Simulation summary

Calculations on LaNiRh2 in R-3m with DFT-r2SCAN yield an atomic volume of 17.1 Å3/atom.
With DFT-HSE06, we obtain for MgTiF6 in P-31c (-3% strain applied along the [0001] axis) an atomic volume of 12.4 Å3/atom.
Calculations on SrMg(CO3)2 in R-3 with DFT-r2SCAN yield an atomic volume of 11.5 Å3/atom.
With DFT-r2SCAN, we obtain for BaNi2F6 in Pnma an atomic volume of 13.8 Å3/atom.
With DFT-r2SCAN, we obtain for GdNi5 in P6/mmm an atomic volume of 13.3 Å3/atom. In experiments on it, the volume is 13.76 Å³/atom (diffraction).
With DFT-r2SCAN, we obtain for TiMn3 in C2/m an atomic volume of 14.3 Å3/atom.
With PET-MAD-S 1.6 (machine-learned potential), we obtain for Cu2ZnSiS2Te2 in C2 (+0.75% equibiaxial strain in (001)) an atomic volume of 22.0 Å3/atom.
With DFT-r2SCAN, we obtain for Fr2KEuF6 in Fm-3m an atomic volume of 22.1 Å3/atom.
Calculations on Fe5RhIr2 in I4/mmm with DFT-r2SCAN yield an atomic volume of 13.2 Å3/atom.
Calculations on Pb2TmSbO6 in R-3 with DFT-r2SCAN yield an atomic volume of 14.1 Å3/atom.
Calculations on BaCoZnAl in R3m (+4.5% equibiaxial strain in (11-20)) with DFT-r2SCAN yield an atomic volume of 24.2 Å3/atom.
Calculations on Ga2Ge3N4 in P-1 with DFT-r2SCAN yield an atomic volume of 13.8 Å3/atom.
Calculations on MgB2C2 in Pnnm with PET-OMat-S (machine-learned potential) yield an atomic volume of 9.3 Å3/atom.
With DFT-r2SCAN, we obtain for Sr3Au3In8 in Immm an atomic volume of 26.2 Å3/atom.
With DFT-r2SCAN, we obtain for HoCuGe in P63/mmc an atomic volume of 18.7 Å3/atom.
Calculations on Zr3CBi in Cmcm with DFT-r2SCAN yield an atomic volume of 19.5 Å3/atom.
With DFT-r2SCAN, we obtain for Sc6Ni5Ge in Immm an atomic volume of 16.1 Å3/atom.
With r2SCAN+rVV10, we obtain for BaAs2Te4 in Fdd2 an atomic volume of 33.2 Å3/atom.
With DFT (LDA), we obtain for C3Si in Pmma (+4.5% equibiaxial strain in (001)) an atomic volume of 8.5 Å3/atom.
With MACE-MPA-0 (machine-learned potential), we obtain for CuBiO2 in P63/mmc an atomic volume of 17.4 Å3/atom.
Calculations on La2NiCoO6 in P2_1/c with r2SCAN+U yield an atomic volume of 11.5 Å3/atom.
Calculations on CdHgSeTe in R3m with Stillinger-Weber (force field) yield an atomic volume of 30.9 Å3/atom.
With r2SCAN+U, we obtain for Na3LiNiTeO6 in C2 an atomic volume of 11.0 Å3/atom.
With r2SCAN+rVV10, we obtain for Fr2AgCmCl6 in Fm-3m an atomic volume of 31.3 Å3/atom.